Measurements on Th3As4 (I-43d) find a band gap of 0.39 eV (experimental value quoted from Schoenes et al.). Calculations on Th3As4 (R-3m) with HSE06 hybrid DFT yield a calculated VBM–CBM gap of 0.2 eV. With r2SCAN+rVV10, we obtain for P42/mnm MoO2(100) on I-42d AgInTe2(110) (remark: this method failed a lab check: work of separation) an ideal work of separation of 0.172 J/m^2. With r2SCAN+rVV10, we obtain for Rh2SeSBr2 (Cm) a hole density-of-states effective mass of 2.7 mₑ, a valence-band effective DOS at 300 K of 1.1e+20 per cm³ and an energy separation ΔE to the next valence band of 0.20 eV. Calculations on strontium hexaferrite (SrFe12O19) with r2SCAN+U (remark: the highest of several in any direction; with HSE06's ε∞) yield a zone-centre longitudinal optic mode frequency of 716 cm⁻¹. With r2SCAN meta-GGA, we obtain for Ti4VN4 (I4/m) a bulk modulus of 226 GPa. With r2SCAN+U, we obtain for BaMoF7 (P21/m) a formation energy from the elements of -3.2 eV atom⁻¹. Calculations on Y5Ru2 (110) (C2/c) (terminated by Y over Ru) with r2SCAN meta-GGA yield a displacement of surface yttrium atoms away from the middle of the slab of -0.46 Å. With r2SCAN+rVV10, we obtain for Ni2PtS6 (C2/m) a Ni a-axis RMS displacement at 298 K of 0.095 Å, a b-axis RMS displacement of Ni at 298 K of 0.070 Å, a √⟨u_c²⟩ of Ni at 298 K of 0.080 Å, a Pt a-axis RMS displacement at 298 K of 0.090 Å, a b-axis RMS displacement of Pt at 298 K of 0.062 Å and a √⟨u_c²⟩ of Pt at 298 K of 0.079 Å. Calculations on Pd6AgAu5 (P2/m) with r2SCAN meta-GGA yield an interband ε2 at 3 eV of 12 and an interband ε2 at 5 eV of 4.9. Calculations on Ti5Si3N (P63/mcm) with r2SCAN meta-GGA yield a NN Ti–N separation of 2.13 Å, a NN Ti–Si separation of 2.58 Å and a Ti–Ti nearest-neighbor distance of 2.58 Å. With r2SCAN meta-GGA, we obtain for Ba3Ge6O9N4 (P3) (at 300 K) a third-order force as a percentage of the second-order force for classical thermal displacements of 15, a four-phonon scattering as a percentage of all scattering of heat-carrying phonons of 10 and a 100 × κC/(κP + κC) of 21. Calculations on Nb5Ge (131) (Cmmm) with r2SCAN meta-GGA yield a workfunction of 4.5 eV. With r2SCAN shifted to the HSE06 gap, we obtain for RaZn2As2 (I4/mmm) a calculated E_onset − Eg of 0.56 eV, a direct-transition absorption onset at α = 10 × 10⁴ cm⁻¹ of 2.47 eV, an absorption coefficient at 589 nm from direct transitions of 5.0 per μm and a η_max of an ideal 0.5 μm thick solar cell (direct transitions only) of 8.2 %. With r2SCAN meta-GGA, we obtain for LaZnIn3 (I4mm) a L* value of 83, an a* coordinate in CIELAB color space of 1, a CIELAB b* of -2 and a C*ab of 2. Calculations on Y3SbTe2 (P-3m1) with HSE06 hybrid DFT (remark: doubtful: it includes the strain energy of another functional's geometry) yield a formation energy from the elements of -1.5 eV atom⁻¹. Calculations on delafossite PdCoO2 (R-3m) (+1.6% biaxial strain in the (10-10) plane, other dimensions held) with optB88-vdW yield a density of states within about 0.2 eV of the Fermi energy of 0.222 states/eV per atom, an average Fermi velocity of 4.026 10⁵ m/s, a strain energy per atom of 8.926 meV/atom and a half-trace of the in-plane stress tensor (compression negative) of 8.004 GPa. Calculations on HfTiSe3 (R-3) with r2SCAN+rVV10 yield a density of 6.84 g/cm³, a decomposition energy (negative if stable) of 83 meV/atom, an atomisation energy per atom of 5.31 eV atom⁻¹ and a DOS at the Fermi level of 0.20 per eV per atom. Calculations on Mo3Mn (Pm-3n) (double counting: fixed, bands: r2scan, kelvin: 600) with r2SCAN+DMFT at 600 K with a fixed double counting yield a minimum of the magnetic-ion character at the VBM and at the CBM (DMFT, 0 if gapless or if the gap is set by a wide band) of 0.00 %. With r2SCAN meta-GGA, we obtain for Hf3Ni2Ir (Cmmm) a plasma frequency of 4.00 eV, an rms band velocity at the Fermi level of 4.00 ×10⁵ m/s, a resistivity–mean free path product (ρλ) of 13.0 ×10⁻¹⁶ Ω m², a minimum unscreened plasma frequency of 2.88 eV, a Drude plasma energy (maximum over directions) of 5.32 eV and a product of bulk resistivity and mean free path (ρ0λ) along the optimal axis of 7.69 ×10⁻¹⁶ Ω m². Calculations on V3Zn (Cmmm) with r2SCAN meta-GGA yield an interband ε2 at 0.5 eV of 79, an interband ε2 at 0.75 eV of 71, an interband ε2 at 1 eV of 46, an interband ε2 at 1.25 eV of 30, an interband ε2 at 1.5 eV of 23 and an interband ε2 at 2 eV of 22. With B1WC, we obtain for InGa2P3 (Imm2) a calculated VBM–CBM gap of 2.1 eV. Calculations on LaBrClI (Pm) (+2.25% shear strain between [100] and [010]) with r2SCAN meta-GGA yield a lowest optical phonon frequency at Γ (imaginary shown as negative) of 60.06 cm⁻¹. With r2SCAN+rVV10, we obtain for C26H26S2 (P-1) a formation energy from the elements of -0.1 eV atom⁻¹. Calculations on La6Ir2O (100) (P21/c) with r2SCAN meta-GGA yield a specific surface energy of 0.8 J/m^2. Calculations on RuPt2Au (R-3m) with r2SCAN meta-GGA yield a DOS at the Fermi level (SOC included) of 1.02 per eV per atom. With HSE06 + spin-orbit coupling, we obtain for p-type carriers in SrCd2P2 (P-3m1) a S (600 K, doping 1e+18 cm⁻³) of 584 μV K⁻¹, a S (600 K, doping 1e+19 cm⁻³) of 388 μV K⁻¹, a S (600 K, doping 1e+20 cm⁻³) of 206 μV K⁻¹ and a S (600 K, doping 1e+21 cm⁻³) of 70 μV K⁻¹. With r2SCAN+rVV10, we obtain for C8H20Cl2CoN4O4 (P-1) a Weiss temperature θW of -0.42 K. Calculations on Pt7SnSi2 (I4/mmm) with r2SCAN meta-GGA yield a per-atom electron population of the occupied Si(3p) states of 2.8 and a centroid of the occupied Si 3p PDOS (EF = 0) of -5.51 eV. In the lab, Te0.4Se0.6 (alloy, P3121) shows a band gap of 1.25 eV (film, transmittance and reflectance). Calculations on Se3Te2 (Cc) (+3.6% biaxial strain in the (001) plane) with HSE06+D3(BJ) yield a calculated minimum direct band gap of 1.799 eV. With r2SCAN meta-GGA, we obtain for ruthenium-99 Mössbauer spectra of YRu6P4 (P-6m2) an average isomer shift relative to Ru metal of -0.44 mm/s. With HSE06 hybrid DFT, we obtain for Ti2CuAl3 (P3m1) a density of states within about 0.4 eV of the Fermi energy of 0.494 states/eV per atom. With r2SCAN meta-GGA, we obtain for YIr2Ge2 (P4/nmm) an absorption cross section per unit volume of a small sphere in water from 400 to 700 nm of 18 μm²/μm³ and an absorption cross section per unit volume of a small sphere in water from 700 to 1350 nm of 5.8 μm²/μm³.